Calculated properties

BeSiSb₂ (Amm2, orthorhombic) was studied in SevenNet-l3i5 (machine-learned potential), where its shear modulus (Hill average) equals 22.90 GPa, its Young's modulus (Hill average) equals 61.01 GPa, its highest zone-centre vibration of the computed cell equals 495.1 cm⁻¹, its energy relative to the I-42d order equals 47.09 meV/atom, its Poisson's ratio (Hill average) equals 0.332 and its longitudinal speed of sound in a polycrystal equals 4.400 km/s. Within PBEsol, GdSbO₄ (P2/c, monoclinic) is found to have a shear modulus (Hill average) of 71.20 GPa, a Young's modulus (Hill average) of 180.5 GPa, a largest spin moment on one atom of 6.855 μB, a Poisson's ratio (Hill average) of 0.268, a longitudinal speed of sound in a polycrystal of 5.497 km/s and a transverse speed of sound in a polycrystal of 3.096 km/s. CsRbAgBi (P2₁/m, monoclinic) was studied in MACE-MPA-0 (machine-learned potential), where its shear modulus (Hill average) equals 6.88 GPa, its Young's modulus (Hill average) equals 17.77 GPa, its Poisson's ratio (Hill average) equals 0.291, its longitudinal speed of sound in a polycrystal equals 2.115 km/s, its transverse speed of sound in a polycrystal equals 1.149 km/s and its elastic Debye temperature equals 109.2 K. Ti₂VIr₂CuGa₂ (P4̄m2, tetragonal) was studied in MACE-MPA-0 (machine-learned potential), where its shear modulus (Hill average) equals 72.36 GPa, its Young's modulus (Hill average) equals 192.5 GPa, its elastic constant C11 equals 303.8 GPa, its elastic constant C12 equals 99.72 GPa, its elastic constant C13 equals 163.6 GPa and its elastic constant C33 equals 237.3 GPa. Within CHGNet 0.3.0+D3(BJ) (machine-learned potential), calcium hydride (P4/nmm, tetragonal) is found to have a shear modulus (Hill average) of 15.58 GPa, a Young's modulus (Hill average) of 41.50 GPa, a Poisson's ratio (Hill average) of 0.332, a longitudinal speed of sound in a polycrystal of 5.544 km/s, a transverse speed of sound in a polycrystal of 2.783 km/s and an elastic Debye temperature of 410.8 K. Within PET-OMAD-S (machine-learned potential), TaB2 (R-3m) is found to have a shear modulus (Hill average) of 149.9 GPa, a Young's modulus (Hill average) of 372.3 GPa, an elastic constant C11 of 382.8 GPa, an elastic constant C12 of 132.6 GPa, an elastic constant C13 of 133.5 GPa and an elastic constant C33 of 653.6 GPa. In the lab, TaB2 (P6/mmm) shows a shear modulus of 228 GPa (powder) and a Young's modulus of 551 GPa (powder). Sn₅Ge₁₀C (P3m1, trigonal) was studied in MACE-MPA-0 (machine-learned potential), where its shear modulus (Hill average) equals 20.92 GPa, its Young's modulus (Hill average) equals 55.94 GPa, its elastic constant C11 equals 86.19 GPa, its elastic constant C12 equals 43.14 GPa, its elastic constant C13 equals 40.21 GPa and its elastic constant C33 equals 94.99 GPa. BaFeO6I (P312) was studied in PBEsol (remark: not the ground state), where its shear modulus (Hill average) equals 36.09 GPa, its Young's modulus (Hill average) equals 95.45 GPa, its elastic constant C11 equals 174.7 GPa, its elastic constant C12 equals 92.26 GPa, its elastic constant C13 equals 50.97 GPa and its elastic constant C33 equals 108.7 GPa. CdInPS (R3m) was studied in r2SCAN, where its shear modulus (Hill average) equals 25.95 GPa, its Young's modulus (Hill average) equals 68.70 GPa, its elastic constant C11 equals 107.0 GPa, its elastic constant C12 equals 46.74 GPa and its elastic constant C13 equals 40.59 GPa. Nb3SnC (Cmcm) was studied in PET-OMat-S (machine-learned potential), where its shear modulus (Hill average) equals 58.96 GPa, its Young's modulus (Hill average) equals 157.5 GPa, its Poisson's ratio (Hill average) equals 0.335, its longitudinal speed of sound in a polycrystal equals 5.377 km/s, its transverse speed of sound in a polycrystal equals 2.676 km/s and its elastic Debye temperature equals 351.1 K. AgCuAl₂Se₄ (I4̄2m, tetragonal) was studied in PET-MAD-S 1.6+D3(BJ) (machine-learned potential), where its shear modulus (Hill average) equals 23.07 GPa, its Young's modulus (Hill average) equals 61.96 GPa, its elastic constant C11 equals 82.32 GPa, its elastic constant C12 equals 57.71 GPa, its elastic constant C13 equals 54.99 GPa and its elastic constant C33 equals 91.00 GPa. Within MACE-MPA-0 (machine-learned potential), Mo₅Fe₃ (Cmmm, orthorhombic) is found to have a shear modulus (Hill average) of 61.55 GPa, a Young's modulus (Hill average) of 169.1 GPa, a Poisson's ratio (Hill average) of 0.374, a longitudinal speed of sound in a polycrystal of 5.675 km/s, a transverse speed of sound in a polycrystal of 2.549 km/s and an elastic Debye temperature of 353.6 K. Within MACE-MPA-0 (machine-learned potential), Ca2Y3TiO8 (Cm) is found to have a shear modulus (Hill average) of 52.70 GPa, a Young's modulus (Hill average) of 138.4 GPa, a Poisson's ratio (Hill average) of 0.313, a longitudinal speed of sound in a polycrystal of 6.524 km/s, a transverse speed of sound in a polycrystal of 3.404 km/s and an elastic Debye temperature of 474.7 K. Ca₂Li₂STeF₂ (P4mm, tetragonal) was studied in rev-vdW-DF2, where its shear modulus (Hill average) equals 28.79 GPa, its Young's modulus (Hill average) equals 72.70 GPa, its elastic constant C11 equals 110.2 GPa, its elastic constant C12 equals 17.09 GPa and its elastic constant C13 equals 31.39 GPa. Within SevenNet-l3i5 (machine-learned potential), Mo₂Mn₃Si (R3̄m, rhombohedral) is found to have a shear modulus (Hill average) of 69.18 GPa, a Young's modulus (Hill average) of 185.6 GPa, an elastic constant C11 of 320.2 GPa, an elastic constant C12 of 169.2 GPa, an elastic constant C13 of 155.5 GPa and an elastic constant C33 of 210.2 GPa. Within PET-OMat-S (machine-learned potential), HfSiGe₂O₈ (P2/m, monoclinic) is found to have a shear modulus (Hill average) of 128.2 GPa, a Young's modulus (Hill average) of 321.9 GPa, a Poisson's ratio (Hill average) of 0.256, a longitudinal speed of sound in a polycrystal of 7.678 km/s, a transverse speed of sound in a polycrystal of 4.400 km/s and an elastic Debye temperature of 674.9 K. InCuHfSe₃ (Cmcm, orthorhombic) was studied in PBEsol, where its shear modulus (Hill average) equals 25.68 GPa, its Young's modulus (Hill average) equals 64.02 GPa, its Poisson's ratio (Hill average) equals 0.246, its longitudinal speed of sound in a polycrystal equals 3.193 km/s and its transverse speed of sound in a polycrystal equals 1.852 km/s. InAl₆P₆As (R3m, rhombohedral) was studied in PET-MAD-S 1.6 (machine-learned potential), where its shear modulus (Hill average) equals 42.66 GPa, its Young's modulus (Hill average) equals 107.7 GPa, its elastic constant C11 equals 140.1 GPa, its elastic constant C12 equals 47.16 GPa, its elastic constant C13 equals 37.77 GPa and its elastic constant C33 equals 153.6 GPa. Within PET-OMat-S (machine-learned potential), Lu4ScCd5 (P4/mmm) is found to have a shear modulus (Hill average) of 32.21 GPa, a Young's modulus (Hill average) of 82.08 GPa, an elastic constant C11 of 83.03 GPa, an elastic constant C12 of 49.01 GPa, an elastic constant C13 of 49.43 GPa and an elastic constant C33 of 83.15 GPa. Ti2V10CrMo3 (Pmmm) was studied in PET-OMat-S (machine-learned potential), where its shear modulus (Hill average) equals 18.87 GPa, its Young's modulus (Hill average) equals 54.64 GPa, its highest zone-centre vibration of the computed cell equals 276.3 cm⁻¹, its energy of mixing from TiV5Mo2 and TiV5Cr2 in the I4/mmm structure equals 3.840 meV/atom, its Poisson's ratio (Hill average) equals 0.448 and its longitudinal speed of sound in a polycrystal equals 5.343 km/s. Sc4Ge2O (I4/mmm) was studied in MACE-MPA-0 (machine-learned potential), where its shear modulus (Hill average) equals 48.87 GPa, its Young's modulus (Hill average) equals 121.7 GPa, its elastic constant C11 equals 170.9 GPa, its elastic constant C12 equals 44.80 GPa, its elastic constant C13 equals 35.51 GPa and its elastic constant C33 equals 146.4 GPa. Co₅Ag₂Cu (P3m1, trigonal) was studied in MACE-MPA-0 (machine-learned potential), where its shear modulus (Hill average) equals 53.50 GPa, its Young's modulus (Hill average) equals 142.5 GPa, its elastic constant C11 equals 252.4 GPa, its elastic constant C12 equals 132.2 GPa, its elastic constant C13 equals 72.31 GPa and its elastic constant C33 equals 226.1 GPa. Within optB88-vdW, GaSBr (Pmn2₁, orthorhombic) is found to have a shear modulus (Hill average) of 15.18 GPa, a Young's modulus (Hill average) of 36.72 GPa and a Poisson's ratio (Hill average) of 0.210. Within PET-OMat-S (machine-learned potential), Fe₂Zn₂OS₃ (C222, orthorhombic) is found to have a shear modulus (Hill average) of 14.02 GPa, a Young's modulus (Hill average) of 39.82 GPa, a highest zone-centre vibration of the computed cell of 407.1 cm⁻¹, a Poisson's ratio (Hill average) of 0.420, a longitudinal speed of sound in a polycrystal of 4.751 km/s and a transverse speed of sound in a polycrystal of 1.761 km/s.